Calculated properties

DFT-PBEsol gives LiCu2Si (lithium copper silicide) (Fm-3m) a lowest optical phonon frequency at Γ (imaginary shown as negative) of 139.4 cm^-1, an orientation-averaged linear thermal expansion coefficient αL(300 K) of 17.55 10⁻⁶/K, a mean Gruneisen parameter ⟨γ⟩ (300 K) of 1.969, an isobaric heat capacity at 300 K of 90.12 J/(mol K) and a third-law entropy at 298.15 K of 107.96 J/(mol K).
DFT-PBEsol gives LaWN3 (lanthanum tungsten nitride) (P21/m) a lowest optical phonon frequency at Γ (imaginary shown as negative) of 59.78 cm^-1, an orientation-averaged linear thermal expansion coefficient αL(300 K) of 10.16 10⁻⁶/K, a mean Gruneisen parameter ⟨γ⟩ (300 K) of 1.358, an isobaric heat capacity at 300 K of 95.10 J/(mol K) and a third-law entropy at 298.15 K of 113.15 J/(mol K).
In the lab, Ti3Al (P63/mmc) shows a linear thermal expansion coefficient of 12 10⁻⁶/K (296 to 1273 K). DFT-PBEsol gives the Ti-Al compound Ti3Al (Pmmn) a lowest optical phonon frequency at Γ (imaginary shown as negative) of 126.4 cm^-1, an orientation-averaged linear thermal expansion coefficient αL(300 K) of 8.354 10⁻⁶/K, a mean Gruneisen parameter ⟨γ⟩ (300 K) of 1.270, an isobaric heat capacity at 300 K of 94.16 J/(mol K) and a third-law entropy at 298.15 K of 106.92 J/(mol K).
PET-OMAD-S (machine-learned potential) predicts that arsenopyrite-type RuSbS has a lowest optical phonon frequency at Γ (imaginary shown as negative) of 102.9 cm^-1, an orientation-averaged linear thermal expansion coefficient αL(300 K) of 6.497 10⁻⁶/K, a mean Gruneisen parameter ⟨γ⟩ (300 K) of 1.332, an isobaric heat capacity at 300 K of 67.38 J/(mol K) and a third-law entropy at 298.15 K of 77.91 J/(mol K).
PET-OMAD-S (machine-learned potential) predicts that ZrPdSi (zirconium palladium silicide) (Pnma) has a lowest optical phonon frequency at Γ (imaginary shown as negative) of 112.9 cm^-1, an orientation-averaged linear thermal expansion coefficient αL(300 K) of 8.825 10⁻⁶/K, a mean Gruneisen parameter ⟨γ⟩ (300 K) of 1.764, an isobaric heat capacity at 300 K of 68.85 J/(mol K) and a third-law entropy at 298.15 K of 84.48 J/(mol K).
Experiment gives Cr2Zr (Fd-3m) a linear thermal expansion coefficient of 10.3 10⁻⁶/K (298 to 1073 K, high-temperature X-ray diffraction). Experiment gives Zr0.3333Cr0.6667 (alloy, P63/mmc) a standard entropy of 28.46 J/(mol K) (298 K, relaxation calorimetry from 1.8 K). DFT-PBEsol predicts that α-Cr2Zr has a lowest optical phonon frequency at Γ (imaginary shown as negative) of 188.5 cm^-1, an orientation-averaged linear thermal expansion coefficient αL(300 K) of 6.149 10⁻⁶/K, a mean Gruneisen parameter ⟨γ⟩ (300 K) of 1.347, an isobaric heat capacity at 300 K of 70.62 J/(mol K) and a third-law entropy at 298.15 K of 82.77 J/(mol K).
DFT-PBEsol predicts that HfB (hafnium boride) (Cmcm) has a lowest optical phonon frequency at Γ (imaginary shown as negative) of 166.9 cm^-1, an orientation-averaged linear thermal expansion coefficient αL(300 K) of 5.723 10⁻⁶/K, a mean Gruneisen parameter ⟨γ⟩ (300 K) of 1.349, an isobaric heat capacity at 300 K of 40.14 J/(mol K) and a third-law entropy at 298.15 K of 44.06 J/(mol K).
When BaSi2 (Pnma) at ambient pressure is measured, the linear thermal expansion coefficient is 8.2 10⁻⁶/K (293 to 923 K). PET-OMAD-S (machine-learned potential) gives trigonal BaSi2 (P-3m1) (at 0.5 GPa) a lowest optical phonon frequency at Γ (imaginary shown as negative) of 142.5 cm^-1, an orientation-averaged linear thermal expansion coefficient αL(300 K) of 9.867 10⁻⁶/K, an in-plane (⊥ c) coefficient of linear thermal expansion at 300 K of 9.371 10⁻⁶/K, an αc at 300 K of 10.86 10⁻⁶/K, a mean Gruneisen parameter ⟨γ⟩ (300 K) of 0.999 and an isobaric heat capacity at 300 K of 68.79 J/(mol K).
DFT-r2SCAN gives CdHg3Te4 (cadmium mercury telluride) (I-42m) a lowest optical phonon frequency at Γ (imaginary shown as negative) of 18.37 cm^-1, an orientation-averaged linear thermal expansion coefficient αL(300 K) of 5.891 10⁻⁶/K, a mean Gruneisen parameter ⟨γ⟩ (300 K) of 0.617, an isobaric heat capacity at 300 K of 196.56 J/(mol K) and a third-law entropy at 298.15 K of 422.80 J/(mol K).
PET-OMAD-S (machine-learned potential) predicts that the Mg-Cu-In compound MgCuIn (F-43m) has a lowest optical phonon frequency at Γ (imaginary shown as negative) of 149.2 cm^-1, an orientation-averaged linear thermal expansion coefficient αL(300 K) of 21.00 10⁻⁶/K, a mean Gruneisen parameter ⟨γ⟩ (300 K) of 1.862, an isobaric heat capacity at 300 K of 74.01 J/(mol K) and a third-law entropy at 298.15 K of 111.99 J/(mol K).
DFT-PBEsol gives LuTlSe2 (lutetium thallium selenide) (R-3m) a lowest optical phonon frequency at Γ (imaginary shown as negative) of 43.48 cm^-1, an orientation-averaged linear thermal expansion coefficient αL(300 K) of 17.27 10⁻⁶/K, an in-plane (⊥ c) coefficient of linear thermal expansion at 300 K of 13.25 10⁻⁶/K, an αc at 300 K of 25.32 10⁻⁶/K, a mean Gruneisen parameter ⟨γ⟩ (300 K) of 1.599 and an isobaric heat capacity at 300 K of 99.88 J/(mol K).
PET-OMAD-S (machine-learned potential) predicts that D019 Mg3Y has a lowest optical phonon frequency at Γ (imaginary shown as negative) of 72.88 cm^-1, an orientation-averaged linear thermal expansion coefficient αL(300 K) of 20.06 10⁻⁶/K, an in-plane (⊥ c) coefficient of linear thermal expansion at 300 K of 14.76 10⁻⁶/K, an αc at 300 K of 30.65 10⁻⁶/K, a mean Gruneisen parameter ⟨γ⟩ (300 K) of 1.477 and an isobaric heat capacity at 300 K of 96.80 J/(mol K).
DFT-PBEsol predicts that MgCu2SiS4 (I-42m) has a lowest optical phonon frequency at Γ (imaginary shown as negative) of 83.21 cm^-1, a direction-averaged optical dielectric constant of 6.850, an orientation-averaged linear thermal expansion coefficient αL(300 K) of 6.417 10⁻⁶/K, a mean Gruneisen parameter ⟨γ⟩ (300 K) of 0.818, an isobaric heat capacity at 300 K of 174.56 J/(mol K) and a third-law entropy at 298.15 K of 219.92 J/(mol K).
PET-OMAD-S (machine-learned potential) gives the Bi-Ir compound Bi2Ir (Fm-3m) a lowest optical phonon frequency at Γ (imaginary shown as negative) of 111.2 cm^-1, an orientation-averaged linear thermal expansion coefficient αL(300 K) of 12.01 10⁻⁶/K, a mean Gruneisen parameter ⟨γ⟩ (300 K) of 2.283, an isobaric heat capacity at 300 K of 75.30 J/(mol K) and a third-law entropy at 298.15 K of 139.98 J/(mol K).
PET-OMAD-S (machine-learned potential) predicts that the W-Cu compound W2Cu (Fmmm) has a lowest optical phonon frequency at Γ (imaginary shown as negative) of 63.25 cm^-1, an orientation-averaged linear thermal expansion coefficient αL(300 K) of 8.660 10⁻⁶/K, a mean Gruneisen parameter ⟨γ⟩ (300 K) of 2.263, an isobaric heat capacity at 300 K of 72.72 J/(mol K) and a third-law entropy at 298.15 K of 106.08 J/(mol K).
DFT-r2SCAN gives Mg4Al (Immm) a lowest optical phonon frequency at Γ (imaginary shown as negative) of 98.54 cm^-1, an orientation-averaged linear thermal expansion coefficient αL(300 K) of 20.97 10⁻⁶/K, a mean Gruneisen parameter ⟨γ⟩ (300 K) of 1.573, an isobaric heat capacity at 300 K of 120.90 J/(mol K) and a third-law entropy at 298.15 K of 149.70 J/(mol K).
PET-OMAD-S (machine-learned potential) predicts that the Cd-Zr-Al compound CdZr2Al (P4/mmm) has a lowest optical phonon frequency at Γ (imaginary shown as negative) of 98.56 cm^-1, an orientation-averaged linear thermal expansion coefficient αL(300 K) of 8.756 10⁻⁶/K, a mean Gruneisen parameter ⟨γ⟩ (300 K) of 1.274, an isobaric heat capacity at 300 K of 94.64 J/(mol K) and a third-law entropy at 298.15 K of 134.12 J/(mol K).
DFT-r2SCAN gives PtIrSi (platinum iridium silicide) (F-43m) a lowest optical phonon frequency at Γ (imaginary shown as negative) of 189.2 cm^-1, an orientation-averaged linear thermal expansion coefficient αL(300 K) of 6.321 10⁻⁶/K, a mean Gruneisen parameter ⟨γ⟩ (300 K) of 1.962, an isobaric heat capacity at 300 K of 68.61 J/(mol K) and a third-law entropy at 298.15 K of 88.20 J/(mol K).
DFT-PBEsol gives PtPd (P-6m2) a lowest optical phonon frequency at Γ (imaginary shown as negative) of 52.71 cm^-1, an orientation-averaged linear thermal expansion coefficient αL(300 K) of 9.615 10⁻⁶/K, an in-plane (⊥ c) coefficient of linear thermal expansion at 300 K of 9.745 10⁻⁶/K, an αc at 300 K of 9.356 10⁻⁶/K, a mean Gruneisen parameter ⟨γ⟩ (300 K) of 2.486 and an isobaric heat capacity at 300 K of 51.74 J/(mol K).
DFT-r2SCAN gives Ga2La6NO (Fm-3m) a lowest optical phonon frequency at Γ (imaginary shown as negative) of 29.41 cm^-1, an orientation-averaged linear thermal expansion coefficient αL(300 K) of 9.507 10⁻⁶/K, a mean Gruneisen parameter ⟨γ⟩ (300 K) of 1.312, an isobaric heat capacity at 300 K of 242.1 J/(mol K) and a third-law entropy at 298.15 K of 410.8 J/(mol K).
DFT-PBEsol predicts that PdAgO2 (palladium silver oxide) (C2/m) has a lowest optical phonon frequency at Γ (imaginary shown as negative) of 67.57 cm^-1, an orientation-averaged linear thermal expansion coefficient αL(300 K) of 1.702 10⁻⁶/K, a mean Gruneisen parameter ⟨γ⟩ (300 K) of 0.130, an isobaric heat capacity at 300 K of 78.88 J/(mol K) and a third-law entropy at 298.15 K of 94.48 J/(mol K).
In the lab, Mg2Ge (Fm-3m) shows a linear thermal expansion coefficient of 15 10⁻⁶/K (300 K), a Grüneisen parameter of 1.38 (high-temperature value, thermal expansion), a heat capacity of 16.62 cal/(mol K) (298 K) and a standard entropy of 20.67 cal/(mol K) (298 K). DFT-PBEsol gives antifluorite Mg2Ge a lowest optical phonon frequency at Γ (imaginary shown as negative) of 217.5 cm^-1, an orientation-averaged linear thermal expansion coefficient αL(300 K) of 15.36 10⁻⁶/K, a mean Gruneisen parameter ⟨γ⟩ (300 K) of 1.373, an isobaric heat capacity at 300 K of 70.65 J/(mol K) and a third-law entropy at 298.15 K of 88.77 J/(mol K).
PET-OMAD-S (machine-learned potential) predicts that MgCd2Sn (P4/mmm) has a lowest optical phonon frequency at Γ (imaginary shown as negative) of 63.03 cm^-1, an orientation-averaged linear thermal expansion coefficient αL(300 K) of 25.99 10⁻⁶/K, a mean Gruneisen parameter ⟨γ⟩ (300 K) of 2.312, an isobaric heat capacity at 300 K of 102.84 J/(mol K) and a third-law entropy at 298.15 K of 189.08 J/(mol K).
PET-OMAD-S (machine-learned potential) gives ScSbO4 (P21/c) a lowest optical phonon frequency at Γ (imaginary shown as negative) of 93.76 cm^-1, an orientation-averaged linear thermal expansion coefficient αL(300 K) of 4.030 10⁻⁶/K, a mean Gruneisen parameter ⟨γ⟩ (300 K) of 0.815, an isobaric heat capacity at 300 K of 112.80 J/(mol K) and a third-law entropy at 298.15 K of 104.40 J/(mol K).
PET-OMAD-S (machine-learned potential) gives Ga2AsSb (P3m1) a lowest optical phonon frequency at Γ (imaginary shown as negative) of 46.17 cm^-1, an orientation-averaged linear thermal expansion coefficient αL(300 K) of 8.063 10⁻⁶/K, an in-plane (⊥ c) coefficient of linear thermal expansion at 300 K of 11.20 10⁻⁶/K, an αc at 300 K of 1.787 10⁻⁶/K, a mean Gruneisen parameter ⟨γ⟩ (300 K) of 0.829 and an isobaric heat capacity at 300 K of 95.12 J/(mol K).
DFT-PBEsol predicts that ScNi2P2 (scandium nickel phosphide) (P-3m1) has a lowest optical phonon frequency at Γ (imaginary shown as negative) of 145.9 cm^-1, an orientation-averaged linear thermal expansion coefficient αL(300 K) of 10.10 10⁻⁶/K, a mean Gruneisen parameter ⟨γ⟩ (300 K) of 1.647, an isobaric heat capacity at 300 K of 113.50 J/(mol K) and a third-law entropy at 298.15 K of 126.00 J/(mol K).
DFT-r2SCAN predicts that the W-Ta compound W3Ta (P4/mmm) has a lowest optical phonon frequency at Γ (imaginary shown as negative) of 149.7 cm^-1, an orientation-averaged linear thermal expansion coefficient αL(300 K) of 4.485 10⁻⁶/K, a mean Gruneisen parameter ⟨γ⟩ (300 K) of 1.611, an isobaric heat capacity at 300 K of 96.44 J/(mol K) and a third-law entropy at 298.15 K of 131.96 J/(mol K).
Experiment gives SnBaO3 (Pm-3m) a linear thermal expansion coefficient of 9.3 10⁻⁶/K (ceramic, 300 to 1773 K, 95% dense, dilatometry). DFT-PBEsol gives cubic SnBaO3 (Pm-3m) a lowest optical phonon frequency at Γ (imaginary shown as negative) of 121.3 cm^-1, an orientation-averaged linear thermal expansion coefficient αL(300 K) of 10.23 10⁻⁶/K, a mean Gruneisen parameter ⟨γ⟩ (300 K) of 1.874, an isobaric heat capacity at 300 K of 106.35 J/(mol K) and a third-law entropy at 298.15 K of 128.90 J/(mol K).
DFT-PBEsol predicts that Sc3AlN (scandium aluminum nitride) (Pm-3m) has a lowest optical phonon frequency at Γ (imaginary shown as negative) of 222.4 cm^-1, an orientation-averaged linear thermal expansion coefficient αL(300 K) of 7.704 10⁻⁶/K, a mean Gruneisen parameter ⟨γ⟩ (300 K) of 1.264, an isobaric heat capacity at 300 K of 108.70 J/(mol K) and a third-law entropy at 298.15 K of 111.50 J/(mol K).
In experiments on SiO2 (amorphous, fused silica), the linear thermal expansion coefficient is 0.55 10⁻⁶/K (mean). In experiments on SiO2 (phase not stated), the standard entropy is 41.8 J/(mol K) (298 K). In experiments on SiO2 (quartz, P3121), the Grüneisen parameter is 0.667 (thermal Grüneisen parameter) and the heat capacity is 45 J/(mol K) (293 K, nominal value of certified reference material). DFT-PBEsol predicts that SiO2 (Pna21) has a lowest optical phonon frequency at Γ (imaginary shown as negative) of 92.62 cm^-1, an orientation-averaged linear thermal expansion coefficient αL(300 K) of 20.24 10⁻⁶/K, a mean Gruneisen parameter ⟨γ⟩ (300 K) of 0.601, an isobaric heat capacity at 300 K of 45.81 J/(mol K) and a third-law entropy at 298.15 K of 46.47 J/(mol K).
DFT-PBEsol gives Sc2Se3 (R-3c) a lowest optical phonon frequency at Γ (imaginary shown as negative) of 71.96 cm^-1, an orientation-averaged linear thermal expansion coefficient αL(300 K) of 8.777 10⁻⁶/K, a mean Gruneisen parameter ⟨γ⟩ (300 K) of 1.125, an isobaric heat capacity at 300 K of 119.10 J/(mol K) and a third-law entropy at 298.15 K of 176.05 J/(mol K).
DFT-r2SCAN predicts that the Pd-Au-In compound Pd2AuIn (P4/mmm) has a lowest optical phonon frequency at Γ (imaginary shown as negative) of 95.56 cm^-1, an orientation-averaged linear thermal expansion coefficient αL(300 K) of 14.01 10⁻⁶/K, a mean Gruneisen parameter ⟨γ⟩ (300 K) of 2.683, an isobaric heat capacity at 300 K of 100.76 J/(mol K) and a third-law entropy at 298.15 K of 165.44 J/(mol K).